Computed values

With SevenNet-l3i5 (machine-learned potential), we obtain for Pb2HgO2Cl2(0 1 0) surface (C2/m) (5.8 Å film) a surface formation energy of 0.3 J/m^2.

With a dielectric-dependent hybrid + spin-orbit coupling, we obtain for β-Al0.5Ga1.5O3/β-Al1.5Ga0.5O3 on β-Al1.5Ga0.5O3(001) a conduction band lineup (β-Al1.5Ga0.5O3 measured from β-Al0.5Ga1.5O3) of 1.048 eV, a calculated band gap of β-Al0.5Ga1.5O3 of 5.741 eV and a calculated band gap of β-Al1.5Ga0.5O3 of 7.041 eV.

With r2SCAN+U, we obtain for VP2O7 (P21) an electron effective mass m* of 4.60 m_0.

With PET-MAD-S 1.6 (machine-learned potential), we obtain for HgZnS2 (Pmn21) a polycrystalline shear modulus in the Voigt-Reuss-Hill approximation of 21.63 GPa, a Hill Young's modulus EH of 58.21 GPa, a Poisson's ratio νH in the Hill approximation of 0.346, a vL (polycrystal) of 3.885 km/s, a S-wave velocity of the polycrystalline material of 1.887 km/s and a Debye temperature derived from elastic moduli of 223.4 K.

Calculations on n-type conduction in SrPdF4 (I4/mcm) with r2SCAN + spin-orbit coupling yield a thermopower at 900 K for a doping level of 1e+18 cm⁻³ of -795 μV K⁻¹, a thermopower at 900 K for a doping level of 1e+19 cm⁻³ of -598 μV K⁻¹, a thermopower at 900 K for a doping level of 1e+20 cm⁻³ of -400 μV K⁻¹ and a thermopower at 900 K for a doping level of 1e+21 cm⁻³ of -205 μV K⁻¹.

With r2SCAN, we obtain for a Cu atom occupying a Zn lattice site in ZnAl2O4 spinel (Fd-3m) (1 in 8) a lattice parameter along the a axis of 8.079 Å, an avg. dopant–NN distance (4 neighbors) of 1.952 Å and a relative variation of the volume per atom of 0.003 %.

Calculations on FeNi3GaGe3 (Pm) (double counting: fixed, bands: r2scan, kelvin: 600) with r2SCAN+DMFT at 600 K with a fixed double counting, paramagnetic yield a DMFT-calculated electronic gap of the paramagnet of 0.0 eV, a max. long-lived local moment mz (DMFT, PM phase) of 0.66 Bohr magnetons and a largest instantaneous local magnetic moment along one axis from DMFT of 1.81 Bohr magnetons.

Calculations on the TiP/ZnO(0001) interface with r2SCAN with HSE06 band edges (remark: this method failed its lab check) yield an n-type barrier height of -0.95 eV and a p-type barrier height of 3.44 eV.

Calculations on La3PTe2 (P-3m1) with r2SCAN+rVV10 yield a K0 of 66 GPa.

With r2SCAN, we obtain for HfTi6Sn6 (P6/mmm) a density of states at the Fermi energy including spin-orbit interaction of 0.47 per eV per atom.

Calculations on the (001) surface of YAu2 (I4/mmm) (ending in Au over Y) with r2SCAN yield a vertical relaxation of surface gold (negative towards the centre of the slab) of -0.02 Å.

Calculations on Ni3AgSb8 (R-3) with r2SCAN yield a density of states at the Fermi energy including spin-orbit interaction of 0.32 per eV per atom.

In experiments on GeO2 (P42/mnm), the electronic permittivity is 4.4 (along c). In experiments on GeO2 (quartz, P3121), the refractive index is 1.735. Calculations on GeO2 (C2221) with r2SCAN yield a lowest optical-branch frequency at the BZ center (negative for an imaginary mode) of -55.07 cm^-1, a direction-averaged optical dielectric constant of 2.603 and an orientationally averaged refractive index in the long-wavelength limit of 1.613.

Calculations on Ta2VTe6 (C2/m) with r2SCAN+rVV10 yield a highest spin moment in any atom-centred sphere of 2.11 Bohr magnetons.

Calculations on HfNbN (P4/nmm) with PET-OMat-S (machine-learned potential) yield a K0 of 210 GPa.

With r2SCAN+rVV10, we obtain for Pd(111) on KMgF3(110) (cubic perovskite structure) (remark: this method failed a lab check: a work of adhesion's change between two substrates) an interfacial cleavage energy of 0.57 J/m^2, a work of adhesion (lesser of the work of separation and twice the metal surface energy) of 0.57 J/m^2 and a contact angle of 134 degrees.